formula  space group  case  functional  result  measured
La₂NiPdSb₂  P-6m2, No. 187  -  r2SCAN  DOS at the Fermi level 0.26 per eV per atom  -
CsIn₂AcI₆  R3, No. 146  -  r²SCAN+rVV10  Cs 5p PDOS per atom integrated over occupied states 6.0; centre of gravity of the occupied Cs 5p states with respect to the top of the valence band -8.52 eV; In 5s PDOS per atom integrated over occupied states 1.9; centre of gravity of the occupied In 5s states with respect to the top of the valence band -2.96 eV; In 5p PDOS per atom integrated over occupied states 1.0; Ac 6d PDOS per atom integrated over occupied states 1.7  -
V₃MoO₆  R3, No. 146  -  r²SCAN+U+rVV10  density 5.44 g/cm³; energy above the convex hull of competing phases 14 meV atom⁻¹  -
NaV(SO4)2  C2/m  -  r²SCAN+U and HSE06  static ε_r 7.4  -
InAlN₂  I-42d, No. 122  Ni-on-In substitution  r²SCAN with HSE06 band edges  charge-state transition level (2+/+) referenced to the VBM 0.02 eV; charge-state transition level (2+/+) under the CBM 2.52 eV; charge-state transition level (+/0) referenced to the VBM 0.53 eV; charge-state transition level (+/0) under the CBM 2.00 eV; charge-state transition level (0/-) referenced to the VBM 2.03 eV; charge-state transition level (0/-) under the CBM 0.50 eV  -
Na2Au2ThTe4  C2/m  -  r²SCAN+rVV10  cell volume per atom 28.6 A^3/atom  -
Ba3Nb2Mo2O12  R-3m  -  PBEsol  cell volume per atom 13.4 A^3/atom  -
BaCu₄As₂  Cmmm, No. 65  (100)-plane biaxial strain: -1.2%  r²SCAN+SOC  mean density of states in a window of roughly ±0.2 eV centred on E_F 0.384 states/eV per atom  -
Al₇Sn₃  C2/m, No. 12  -  PBEsol  computed energy gap 0.00 eV  -
B2 MnZn  -  -  r2SCAN  σ_abs/V for a small spherical nanoparticle in water at λ = 400–700 nm 16 μm²/μm³; σ_abs/V for a small spherical nanoparticle in water at λ = 700–1350 nm 5.4 μm²/μm³  -
Ti₄MoSi₃  Cmmm, No. 65  at 8 gigapascals  r2SCAN  cell volume per atom 14.1 A^3/atom  -
Na₃SbO₃  I-43m, No. 217  F-on-O substitution, in the growth limit that most favours this defect  r²SCAN with HSE06 band edges  formation energy with the Fermi level at midgap 1.25 eV  -
K₅HF₄  C2/m, No. 12  -  HSE06  computed smallest direct gap 5.88 eV; bandgap calculated with spin–orbit coupling (SOC) 5.35 eV  -
KCo₃O₄  P3₁21, No. 152  -  r²SCAN+U  cell volume per atom 13.1 A^3/atom  -
Sc2SiGe  Amm2  -  OFR2  mean density of states in a window of roughly ±0.2 eV centred on E_F 0.491 states/eV per atom; mean Fermi speed 4.488 10⁵ m/s  -
AgInAu2  Pmm2  -  HSE06  lowest ω_opt(Γ) (< 0 if imaginary) 55.27 1/cm  -
FeB-type TiSi  -  -  r2SCAN  average Bader charge of Ti 1.26 e; average Bader charge of Si -1.26 e  -
NaC₂O₂  P2₁/c, No. 14  at T = 300 K  r2SCAN  lattice thermal conductivity (κ_l) along [100] 1.5 W m⁻¹ K⁻¹; lattice thermal conductivity along [001] 1.3 W m⁻¹ K⁻¹  -
CsTiF₅  Immm, No. 71  -  r²SCAN + SOC  r2SCAN band gap with spin-orbit coupling 4.81 eV  -
Y₂RuCo₃  R-3m, No. 166  -  PBEsol+DMFT  largest persistent d-electron local moment in the paramagnet 0.485 μB; maximum instantaneous local moment of a d shell 1.551 μB; QP mass enhancement 1.685  -
Co2As2O7  Cm  -  HSE06  magnitude of the largest Co magnetic moment within atomic spheres 2.63 μB  -
Lu₂O₃  R-3c, No. 167  -  r2SCAN  cell volume per atom 13.6 A^3/atom  Lu2O3 (I213): volume = 13.94 Å³/atom (diffraction)
Ca₂NI  P6₃/mmc, No. 194  -  r2SCAN  energy above the hull (EAH) 0.0 meV atom⁻¹; atomization energy per atom 3.93 eV/atom; density 4.03 g/cm³; E_form (SOC) -1.372 eV/atom  -
ScIr₃B₄  P6₃/m, No. 176  -  r2SCAN  ε_2^inter(3 eV) 18; ε_2^inter(5 eV) 12  -
Zr₅RhCu₄  P4/mmm, No. 123  -  r2SCAN  compression modulus 133 GPa  -
HfIrGe  P-6m2, No. 187  -  MACE-MPA-0 (machine-learned potential)  lowest ω_opt(Γ) (< 0 if imaginary) 75.65 1/cm  -
V₂CS  R-3m, No. 166  -  r2SCAN  EFG V_zz (V) 0.30 ×10²¹ V/m²; EFG asymmetry parameter η at the V site 0.00; V quadrupolar coupling constant C_Q (absolute value) 0.373 MHz; V NQR frequency ν_NQR (highest line) 0.080 MHz; EFG V_zz (C) 0.28 ×10²¹ V/m²; EFG asymmetry parameter η at the C site 0.00  -
Ir(001) on CuAlO2(01−12) (delafossite structure)  -  -  r²SCAN+rVV10 with HSE06 band edges  n-SBH 2.24 eV  -
CaNpO₄  C2/m, No. 12  -  HSE06  computed smallest direct gap 2.68 eV  -
GdCuOSe  P4/nmm, No. 129  -  r2SCAN  Cu quadrupolar coupling constant C_Q (absolute value) 2.34 MHz; Cu NQR frequency ν_NQR (highest line) 1.17 MHz; EFG V_zz (O) 0.79 ×10²¹ V/m²; EFG asymmetry parameter η at the O site 0.00; O quadrupolar coupling constant C_Q (absolute value) 0.490 MHz; O NQR frequency ν_NQR (highest line) 0.147 MHz  -
BiMn₂PaO₈  I-4m2, No. 119  -  r²SCAN+U  VB1–VB2 splitting in the spin channel of the VBM 0.35 eV  -
Ag₅CuAl₄  Pm, No. 6  Au-on-Ag substitution (site 4 of 5), 1 in every 20 substituted  PET-OMat-S (machine-learned potential)  energy of substitution -0.50 eV  -